First-principles data

r²SCAN gives Cs₂Ag₂F₉ in C2/m (remark: the magnetic order is undecided) a site magnetic moment (max.) of 0.41 Bohr magnetons, a volume magnetization μ0M of 0.04 T and an energy by which FM order is favored over the best competing order of 0.0 meV per magnetic atom. GGA-PBEsol gives SrPbHfTiO₆ in I4̄ (+2% biaxial strain in the (100) plane) a calculated minimum direct energy gap of 2.679 eV. r²SCAN+rVV10 predicts that YCBr in C2/m has a total magnetic moment per atom of 0.00 μB per atom. PBE+D3(BJ) predicts that a sheet of WSSe in R3m (1 layer) has a cleavage energy Ecl of 0.59 J m-2. GGA-PBE predicts that BaSn(SO₄)₂ in C2 has a mass per unit volume of 3.99 g/cm³, an energy relative to competing phases of 21 meV/atom and an atomisation energy per atom of 4.79 eV/atom. r²SCAN gives D022 TiAl₃ in I4/mmm (at 1.5 GPa) a volume per atom of 15.4 Å3/atom. r²SCAN gives BaCaO2 in P63mc an E_form of -2.81 eV/atom. HSE gives LuScO3 in Ibca a calculated direct gap Eg^dir of 5.66 eV, a mass per unit volume of 6.88 g/cm³ and an energy relative to competing phases of 19 meV/atom. PBEsol+DMFT at 600 K with a fixed double counting, paramagnetic gives β-TiFeH in Pmma a paramagnetic DMFT band gap of 0.0 eV, a DFT+DMFT mass enhancement factor of 1.8, a γ per formula unit (DMFT) of 9.6 mJ/(mol K²), a DMFT instantaneous local magnetic moment of 1.78 Bohr magnetons and a local magnetic moment at long times in dynamical mean-field theory of 0.6 Bohr magnetons. r²SCAN with spin-orbit coupling predicts that BaGaGeH in P3m1 has a proportion of conduction band edge spin polarization along one axis, r2SCAN meta-GGA of 50 %, a CBM spin splitting (r2SCAN) of 0.000 meV, a VBM spin splitting (r2SCAN) of 50 meV, a Rashba coupling strength αR at the bottom of the conduction band in r2SCAN of 0.15 eV Å and a valley splitting at the valence band maximum (r2SCAN) of 0.000 meV. GGA-PBEsol predicts that pyrochlore Lu₂Ti₂O₇ in Fd3̄m has a reciprocal of the direction-averaged inverse hole effective mass of 1.151 mₑ. r²SCAN with spin-orbit coupling gives CsGe₂Br₅ in Cm a VBM spin splitting (r2SCAN) of 16 meV, an αR (VBM, r2SCAN) of 0.28 eV Å, a fraction of the valence-band-edge spin texture along a single axis (r2SCAN) of 94 %, a r2SCAN overall share of valence-band-edge spins along a single axis of 77 % and a CBM spin splitting (r2SCAN) of 4 meV. GGA-PBE gives the (111) surface of B2 ScZn an electron work function of 3.42 eV. HSE predicts that CaHfO₃ in Ima2 has a volume per atom of 13.0 Å3/atom. GW (G0W0@PBE) predicts that rocksalt CaTe in Fm3̄m (at 1.5 GPa) has a calculated electronic band gap of 2.61 eV. Experiment gives CaTe (Fm-3m) at ambient pressure an optical gap of 4.1 eV. GGA-PBEsol gives BAl₃Sb₄ in Pmm2 a volume per atom of 25.2 Å3/atom. r²SCAN predicts that B2 MgAg in Pm3̄m (+1.6% biaxial strain in the (110) plane) has a volume per atom of 18.4 Å3/atom. Experimentally, unstrained MgAg (Pm-3m) has a volume of 17.64 Å³/atom (diffraction). PET-MAD-S 1.6+D3(BJ) (machine-learned potential) predicts that a sheet of InGaSSe in R3m (1 layer) has a cleavage energy Ecl of 0.31 J m-2. r²SCAN gives Ba2CaPbF8 in I4/mmm a calculated electronic band gap of 5.18 eV. r²SCAN predicts that B2NP in P-4m2 (+4.5% uniaxial strain along [001], other dimensions held) has a strain energy of 27.16 meV/atom and a σ_uniaxial (tensile > 0) of 22.18 GPa. r²SCAN+rVV10 predicts that K2HgTiO4 in Amm2 has a mass per unit volume of 5.14 g/cm³, an energy relative to competing phases of 120 meV/atom and an atomisation energy per atom of 4.38 eV/atom. GW (G0W0@HSE06) gives half-Heusler TaRuSb a calculated electronic band gap of 1.03 eV. r²SCAN+rVV10 gives CuCoSe2Br4 in Fdd2 a mass per unit volume of 5.22 g/cm³ and an atomisation energy per atom of 2.88 eV/atom. r²SCAN predicts that RuPo2 in Pa-3 has a rigidity modulus of 65 GPa and a Young's modulus of 160 GPa.